At the PBEsol level, Sr₅CaMg₂Ag₄ (space group I4/mmm, tetragonal) shows a volume of 29.8 Å³ per atom. At the PET-OMat-S (machine-learned potential) level, CaSb (space group P6₃/mmc, hexagonal) (+4.5% isotropic strain within the (0001) plane) shows a volume of 33.9 Å³ per atom. According to r2SCAN, Ni₄GaAl₃ (space group R3, rhombohedral) has a volume of 12.0 Å³ per atom. At the r2SCAN level, Fe2CrSi (space group Fm-3m) shows a volume of 10.7 Å³ per atom. At the r2SCAN level, PdAuV₂S₄ (space group P-3m1, trigonal) shows a volume of 16.5 Å³ per atom. When Pd2B (Pnnm) is measured, the volume is 12.47 Å³/atom (diffraction). At the HSE06 level, Pd₂B (space group C2/m, monoclinic) shows a volume of 11.9 Å³ per atom. According to PET-OMAD-S (machine-learned potential), Ir4In3Pb3 (space group P2/m) (1 + 1 superlattice) has a volume of 20.4 Å³ per atom. Measurements on SeO2 (P42/mbc) find a volume of 14.65 Å³/atom (173 K, diffraction). At the r2SCAN level, downeyite (SeO₂) shows a volume of 15.1 Å³ per atom. At the AM05 level, AgNbMoAl (space group P4mm) shows a volume of 16.6 Å³ per atom. According to r2SCAN, Ni₂NbSb (space group P6₃/mmc, hexagonal) has a volume of 14.9 Å³ per atom. At the SCAN+rVV10 level, Ga₆NP₅ (space group P3m1, trigonal) (-0.5% isotropic strain within the (0001) plane) shows a volume of 18.5 Å³ per atom. At the r2SCAN level, ScPdCuZn (space group F-43m, cubic) shows a volume of 15.2 Å³ per atom.